Calculated properties

Compound	Space group	measured	Method	net magnetic moment μ [μ_B/atom]
Fe4Co4Ni5	I4/m	-	DFT-r2SCAN	1.73
NaMn2Te4 (sodium manganese telluride)	R-3m	-	r2SCAN+rVV10	1.01
Rb2BaNpS4 (rubidium barium neptunium sulfide)	P2/m	-	r2SCAN+rVV10	0.38
tungsten diselenide (WSe2)	Pnma	-	DFT-r2SCAN	0.00
ScTi4Se8	C2	-	DFT-r2SCAN	0.00
Hf-Fe-Al compound Hf2FeAl3	R-3m	-	DFT-r2SCAN	0.31
ScTa3Mn8	Cm	-	DFT-r2SCAN	0.45
Ti5Ge3	I4/mcm	-	DFT-r2SCAN	0.00
Sr2LaWO6 (strontium lanthanum tungsten oxide)	C2/m	-	r2SCAN+U	0.00
L10 iron platinum	-	net moment 1.7 μB/atom	DFT-PBEsol	1.60
SrMgIn2O5 (strontium magnesium indium oxide)	P-6m2	-	DFT-r2SCAN	0.00
Pd-Pt-Cu compound PdPt2Cu	P4/mmm	-	DFT-r2SCAN	0.12